DFT results

tetragonal Ca$_{2}$TaPt$_{3}$Ge$_{4}$ (calcium tantalum platinum germanide) (P$\bar{4}$m2)
functional: r²SCAN
unscreened free-carrier plasma energy ħω_p: 3.49 eV
minimum unscreened plasma energy over polarizations: 1.23 eV
energy of the lowest-lying plasmon: 16.30 eV
plasmonic quality factor −ε$_{1}$/ε$_{2}$ at 633 nm: 0.02
fraction of incident sunlight absorbed by an opaque specimen: 44 %
fraction of daylight transmitted by a 10-nm-thick film: 27 %

TiNi4Zn3 (Pmma)
functional: r²SCAN
Ti 3d orbital occupancy per atom: 3.1
normalized first moment of the occupied Ti 3d projected density of states about E$_{F}$: -2.44 eV
Ni 3d orbital occupancy per atom: 9.0
normalized first moment of the occupied Ni 3d projected density of states about E$_{F}$: -2.05 eV
Zn 3d orbital occupancy per atom: 10
normalized first moment of the occupied Zn 3d projected density of states about E$_{F}$: -7.45 eV

SrCaBr4 (Cmmm), on the lattice of SrCaCl4
functional: GW (G₀W₀@r2SCAN)
theoretical E$_{g}$: 7.55 eV

monoclinic PbOsBr$_{6}$ (lead osmium bromide) (C2/c), Mössbauer hyperfine parameters of 189Os
functional: r2SCAN+rVV10
isomer shift δ at the Os site referred to the iridium-189 source: 1.03 mm/s

monoclinic AsOF (Cc), biaxially strained by +3% in the (100) plane, cell otherwise fixed
functional: r2SCAN+D3(BJ)
electron effective mass m*: 0.91 m_0

orthorhombic KV$_{3}$F$_{9}$ (potassium vanadium fluoride) (Amm2)
functional: r2SCAN+U
atomic volume: 14.7 Å^3/atom

orthorhombic Gd$_{3}$ScO$_{6}$ (gadolinium scandium oxide) (Cmc2$_{1}$)
functional: r²SCAN
ρ: 7.23 g/cc
energy relative to competing phases: 58 meV per atom
atomisation energy per atom: 7.02 eV atom⁻¹

tetragonal ordered GeS$_{0.5}$Se$_{0.5}$ (I4$_{1}$/amd), at 2 GPa
functional: r²SCAN
a-axis lattice constant: 5.463 angstrom
length of lattice vector c: 10.90 angstrom
ρ: 5.232 g/cc
mean distance to the closest neighbouring atom: 2.675 angstrom
avg. NN distance at the Ge site (6 neighbors): 2.730 angstrom

rhombohedral intermetallic PdAu$_{2}$Zn$_{2}$ (R$\bar{3}$m)
functional: SevenNet-0 (machine-learned potential)
lowest optical phonon frequency at Γ (imaginary shown as negative): 56.96 cm^-1

triclinic Fe$_{19}$Si$_{12}$O$_{48}$ (P$\bar{1}$), neutral vacancy on the oxygen sublattice, O-rich conditions
functional: r²SCAN
energy of formation: 5.18 eV

ErCo₂B₂ (I4/mmm)
functional: r²SCAN
atomic volume: 11.4 Å^3/atom

triclinic TlAlSn$_{2}$F$_{8}$ (thallium aluminum tin fluoride) (P$\bar{1}$)
functional: r²SCAN
hole mass 5° off the c-axis: 0.68 m_0
hole effective mass m$_{h}$* at 5° from the (100) normal: 9.1 m_0
m$_{h}$* (4° from b*): 15 m_0

GeSb2Se4 (R-3m)
functional: r2SCAN+rVV10 shifted to the HSE06 gap
theoretical offset of the absorption onset above the band gap: 0.38 eV
energy at which direct absorption first reaches 10 per micrometre: 1.20 eV
coefficient of direct absorption for 589 nm light: 78 per μm
theoretical maximum power conversion efficiency of a 0.5 μm thick solar cell from direct absorption: 8.8 %

monoclinic vanadium(III) oxide
functional: r2SCANh
highest magnetic moment on any atom: 1.45 μ_B
μ$_{0M}$: 0.00 T
energy advantage of parallel spin alignment over the best alternative arrangement: -29 meV per magnetic atom
measured: ordered moment 1.2 μB (for V, neutron diffraction)

trigonal ScZrN (scandium zirconium nitride) (P3m1)
functional: r²SCAN
mean imaginary dielectric constant ε₂ due to interband transitions at wavelengths of 800 to 2500 nm: 22

orthorhombic intermetallic CaRhSn$_{2}$ (Cmcm)
functional: r²SCAN
main component V$_{zz}$ of the EFG tensor at Sn: 14.3 ×10²¹ V/m²
EFG asymmetry (Sn): 0.31

rhombohedral intermetallic V$_{7}$Fe$_{6}$ (R$\bar{3}$m)
functional: r²SCAN
11 component of the elastic stiffness tensor in Voigt notation: 356 GPa
12 component of the elastic stiffness tensor in Voigt notation: 129 GPa
13 component of the elastic stiffness tensor in Voigt notation: 94.5 GPa
33 component of the elastic stiffness tensor in Voigt notation: 302 GPa
44 component of the elastic stiffness tensor in Voigt notation: 73.8 GPa
14 component of the elastic stiffness tensor in Voigt notation: 4.8 GPa

hexagonal intermetallic Cu$_{5}$Al (P$\bar{6}$2m)
functional: r²SCAN
average Bader volume of Cu: 12.8 Å³
average Bader volume of Al: 6.9 Å³

Cd2SiAs4 (Pnma), Si vacancy, in the growth that favours it most
functional: r2SCAN with HSE06 band edges
remark: further charges may be stable
formation energy with the Fermi level at midgap: 1.30 eV

cubic Sc$_{4}$C$_{3}$ (scandium carbide) (I$\bar{4}$3d)
functional: r²SCAN
lowest optical phonon frequency at Γ (imaginary shown as negative): 154.6 cm^-1

bulk 2H-tungsten disulphide, H$_{\mathrm{i}}$ migration, +1 charge state
functional: HSE06
remark: this method missed its lab check
migration barrier in the (0 0 1) plane: 0.29 eV

monoclinic MgCd$_{2}$HgSSe$_{3}$ (Pm)
functional: SG4
m$_{h}$* (harmonic average over directions): 0.197 m_0
Voigt–Reuss–Hill shear modulus: 14.66 GPa
isotropic Young's modulus in the Voigt–Reuss–Hill (VRH) scheme: 40.22 GPa
highest Γ-point phonon frequency of the simulation cell: 314.7 cm^-1
formation energy referenced to the Amm2 phases of Cd$_{3}$HgSSe$_{3}$ and Mg$_{3}$HgSSe$_{3}$: 0.776 meV per atom
Poisson's ratio (Voigt–Reuss–Hill average): 0.372

monoclinic Sr$_{3}$CoRuO$_{6}$ (strontium cobalt ruthenium oxide) (C2/c)
functional: r2SCAN+U shifted to the HSE06 gap
theoretical offset of the absorption onset above the band gap: 0.11 eV
energy at which direct absorption first reaches 10 per micrometre: 3.84 eV
coefficient of direct absorption for 589 nm light: 0.00 per μm
theoretical maximum power conversion efficiency of a 0.5 μm thick solar cell from direct absorption: 15.2 %

hexagonal Y$_{3}$Mg$_{3}$PdPtCu (P$\bar{6}$)
functional: r²SCAN
shear modulus G: 24.2 GPa
E: 65.7 GPa
Poisson's ratio: 0.36
ρ: 6.09 g/cc
bulk modulus of elasticity: 75.6 GPa
elastic anisotropy index Aᵁ: 0.59